- trigonal BeCd3S3Te in #156: LDA (remark: doubtful: it includes the strain energy of another functional's geometry) heat of formation -0.5 eV per atom
- 2H-MoSe2 in P63/mmc: r²SCAN+rVV10 electron band mass 0.62 mₑ; vs measured: MoSe2 (1H monolayer, P63/mmc): electron mass = 0.8 m_e (monolayer, temperature dependence of Shubnikov-de Haas oscillation amplitude)
- orthorhombic UMnAl2 intermetallic in #63: r2SCAN lightness (L*) 77, color coordinate a* -1, CIELAB b* 4, metric chroma C*ab 4
- tetragonal nickel tantalum oxide (NiTaO4) in #119: PBEsol+DMFT maximum dynamically screened moment of a d shell in the paramagnetic state 0.653 μ_B, largest instantaneous d-shell magnetic moment 1.400 μ_B, mass enhancement m*/m 2.601
- triclinic C12H12N2O8S in #2: HSE06 calculated minimum direct band gap 4.17 eV, calculated Eg (with SOC) 4.17 eV
- kosmochlor (CrNaSi2O6): r²SCAN0 elastic tensor component C33 324 GPa, elastic tensor component C44 80.8 GPa, elastic tensor component C66 110 GPa
- monoclinic potassium copper tin selenide (KCuSnSe3) in #15: r²SCAN+rVV10 heat of formation -0.7 eV per atom
- Sr2CaBi2 in P-3m1: r²SCAN+SOC (remark: The undoped crystal's own electrons and holes change the coefficient by 10 μV/K or more up to 10¹⁸ per cm³ at 600 K and up to 10¹⁹ at 900 K, and the second set's often at heavier doping and lower temperature too. Those values hang on the gap, and on giving electrons and holes the same relaxation time. r2SCAN usually makes a gap too narrow. HSE06 gives these bands a gap of 0.32 eV) undoped Seebeck coefficient at 300 K in the density-of-states scattering model -611 μV K⁻¹, undoped Seebeck coefficient at 600 K in the density-of-states scattering model -303 μV K⁻¹, undoped Seebeck coefficient at 900 K in the density-of-states scattering model -184 μV K⁻¹
- tetragonal silver gold indium sulfide (AgAuIn2S4) in #121, (001) slab: r²SCAN+rVV10 surface energy σ 0.2 J m-2
- TiCl2 in bilayer form: r²SCAN+rVV10 work of separation 0.201 J m-2, shear stiffness per unit area 12.2 GPa/nm, interlayer gap between outermost atomic planes 3.016 Å
- tetragonal Cs2AmAs2O8 in #141: r2SCAN net spin moment 0.4 μB/atom
- LiPrO2 in P21/c: r2SCAN C11 211 GPa, C12 89.1 GPa, C13 45.9 GPa, C22 260 GPa, C23 84.4 GPa, C33 153 GPa
- monoclinic sodium radium arsenide (Na2RaAs4) in #15: r²SCAN+rVV10 principal EFG component Vzz at the Na site -0.44 ×10²¹ V/m², η of the EFG at Na 0.93, abs(CQ) for Na 1.11 MHz, maximum sodium nuclear quadrupole resonance (NQR) frequency 0.630 MHz, principal EFG component Vzz at the Ra site 24.0 ×10²¹ V/m², η of the EFG at Ra 0.85
- Rb2TeCl6(111) with an Au(111) overlayer, coincidence cell 2: r²SCAN+rVV10 (remark: this method failed a lab check: work of separation) work of separation 0.386 J m-2
- Ca2Pt4Ga3 in Cmce: r2SCAN principal EFG component Vzz at the Ca site 1.05 ×10²¹ V/m², η of the EFG at Ca 0.35, abs(CQ) for Ca 1.03 MHz, maximum calcium nuclear quadrupole resonance (NQR) frequency 0.219 MHz
- orthorhombic Sc8IrIn2 intermetallic in #71: r2SCAN mean Bader effective charge QB of Sc 1.17 e, mean Bader effective charge QB of Ir -3.92 e, mean Bader effective charge QB of In -2.72 e
- tetragonal uranium silicide (U3Si) in #140, +1.6% biaxial strain in the (100) plane: PBEsol volume 19 Å^3/atom; vs measured: unstrained U3Si (I4/mcm): volume = 19.77 Å³/atom (diffraction)
- rhombohedral sodium cadmium plutonium oxide (Na4Cd3PuO8) in #166: r2SCAN hull distance 56 meV/atom, cohesive energy Ec 3.92 eV per atom, crystallographic density Dx 6.32 g/cm³, SOC-corrected formation energy -1.849 eV per atom
- orthorhombic radium niobium fluoride (RaNb2F11) in #72: r2SCAN niobium 4d occupation number per atom 2.3, band center ε_4d − EF of occupied Nb states -7.39 eV, fluorine 2p occupation number per atom 5.6, band center ε_2p − EF of occupied F states -6.64 eV
- monoclinic Pd6NiIn2 intermetallic in #12: r2SCAN volume 16 Å^3/atom
- triclinic Ag5Ga2Sn2 intermetallic in #2: r2SCAN unscreened Drude plasma energy 5.68 eV, smallest eigenvalue of the unscreened plasma frequency tensor 4.46 eV, lowest plasmon excitation energy 10.61 eV, plasmonic figure of merit −ε′/ε″ at 633 nm 0.62, solar absorptance of an opaque sample 26 %, visible light transmittance of a 10 nm film 17 %
- Ba2TeO5 in C2: r2SCAN principal EFG component Vzz at the Ba site -9.54 ×10²¹ V/m², η of the EFG at Ba 0.31, abs(CQ) for Ba 54.4 MHz, maximum barium nuclear quadrupole resonance (NQR) frequency 27.7 MHz, principal EFG component Vzz at the Te site -3.61 ×10²¹ V/m², η of the EFG at Te 0.80
- orthorhombic NH4CH2NS2 in #29: r²SCAN+rVV10 hole effective mass along c 1.7 mₑ, effective mass of holes in the b direction 2.8 mₑ, hole eff. mass (a direction) 10 mₑ
- tetragonal ZnCu2GeTe4 in #121, CB electrons: HSE06+SOC S at carrier concentration 1e+18 cm⁻³ and T = 900 K -59 μV K⁻¹, S at carrier concentration 1e+19 cm⁻³ and T = 900 K -142 μV K⁻¹, S at carrier concentration 1e+20 cm⁻³ and T = 900 K -147 μV K⁻¹